r2SCAN+rVV10 gives hexagonal francium calcium iodide FrCaI₃ (P6₃/mmc) an average volume per atom of 45 Å3/atom.
r2SCAN predicts that LiNb3O6 (C2/m) has an average volume per atom of 12 Å3/atom.
Experimentally, Na2In2GeS6 (Cc) has a volume of 25.07 Å³/atom (293 K, diffraction). r2SCAN+rVV10 predicts that Na2In2GeS6 (Fdd2) has an average volume per atom of 25 Å3/atom.
PBEsol gives tetragonal dysprosium scandium vanadium oxide Dy₃ScV₄O₁₆ (P4̄m2) an average volume per atom of 13 Å3/atom.
HSEsol predicts that triclinic TlAl₂TeBr₅ (P1̄) has an average volume per atom of 36 Å3/atom.
As measured, unstrained Cr3AlB4 (Pmmm) has a volume of 8.83 Å³/atom (diffraction). PBEsol gives orthorhombic chromium aluminum boride Cr₃AlB₄ (Pmmm) (under uniaxial strain of -1.5% in the [010] direction) an average volume per atom of 8 Å3/atom.
Measurements on GaP (F-43m) find a volume of 20.24 Å³/atom (diffraction). PBEsol gives zinc-blende GaP (F-43m) an average volume per atom of 20 Å3/atom.
r2SCAN gives cubic Ir-Be compound IrBe₃ (Pm3̄m) an average volume per atom of 10 Å3/atom.
r2SCAN gives tetragonal TlGaSiTe₄ (I4̄) an average volume per atom of 36 Å3/atom.
r2SCAN+rVV10 gives Mg2MnPCl3 (P3m1) an average volume per atom of 21 Å3/atom.
r2SCAN predicts that hexagonal tantalum rhenium carbide TaReC₂ (P6̄m2) has an average volume per atom of 11 Å3/atom.
PBE gives PuRuB2 (Pnma) an average volume per atom of 12 Å3/atom.
r2SCAN+rVV10 gives B2As4O9 (R3) an average volume per atom of 15 Å3/atom.
r2SCAN+rVV10 predicts that Al4CrO5(OH)5 (Cm) has an average volume per atom of 8 Å3/atom.
Experimentally, KF (Fm-3m) has a volume of 19.11 Å³/atom (diffraction). optB88-vdW predicts that carobbiite (KF) has an average volume per atom of 19 Å3/atom.
When MnAsO4 (P21/c) is measured, the volume is 11.89 Å³/atom (293 K, diffraction). r2SCAN+U predicts that triclinic MnAsO₄ (P1̄) has an average volume per atom of 14 Å3/atom.
In experiments on Ag6Si2O7 (P2/c), the volume is 13.57 Å³/atom (diffraction). r2SCAN gives monoclinic Ag₆Si₂O₇ (P2/c) an average volume per atom of 13 Å3/atom.
r2SCAN gives tetragonal manganese beryllium boride MnBe₂B₂ (I4/mmm) an average volume per atom of 8 Å3/atom.
PBE predicts that orthorhombic tantalum platinum boride Ta₄PtB₄ (Pmmn) has an average volume per atom of 12 Å3/atom.
r2SCAN+rVV10 predicts that rhombohedral strontium palladium fluoride SrPdF₆ (R3̄) has an average volume per atom of 15 Å3/atom.
Experiment gives CuScO2 (P63/mmc) a volume of 12.79 Å³/atom (250 K, diffraction). r2SCAN predicts that 2H-CuScO₂ has an average volume per atom of 13 Å3/atom.
PBEsol predicts that tetragonal Ti-Cu-Al compound TiCuAl₂ (P4/mmm) has an average volume per atom of 14 Å3/atom.
r2SCAN predicts that tetragonal barium palladium phosphide BaPd₂P₄ (I4/mmm) has an average volume per atom of 20 Å3/atom.
PBEsol gives rhombohedral thorium titanium hydride ThTi₂H₆ (R3̄m) an average volume per atom of 9 Å3/atom.
r2SCAN gives MnFe3B (Pm-3m) an average volume per atom of 12 Å3/atom.
PBE predicts that orthorhombic praseodymium tungsten boride PrW₂B₆ (Immm) has an average volume per atom of 11 Å3/atom.
r2SCAN gives K2NaOF (P4/nmm) an average volume per atom of 18 Å3/atom.
PBEsol gives tetragonal cesium rhodium arsenide CsRh₂As₂ (I4/mmm) an average volume per atom of 23 Å3/atom.
r2SCAN+rVV10 predicts that hexagonal sodium niobium telluride NaNbTe₂ (P6₃/mmc) has an average volume per atom of 25 Å3/atom.
r2SCAN predicts that rhombohedral potassium nickel lead sulfide KNi₃PbS₂ (R3̄m) has an average volume per atom of 21 Å3/atom.
PBE predicts that tetragonal sodium zinc arsenide NaZnAs (P4/nmm) has an average volume per atom of 21 Å3/atom.
r2SCAN gives Sr2Ti2O5 (P42/mmc) an average volume per atom of 13 Å3/atom.